DFT results

r²SCAN+U predicts that NiTiO3 (P1, no. 1) has a net moment of 0.30 μB per atom. As measured, NiTiO3 (R-3) has a saturation moment per atom of 0.446 μB (in a saturating field, 1.5 K, pulsed-field magnetisation).
r2SCAN predicts that Co5Ni3 (I-4m2) has a net moment of 1.40 μB per atom.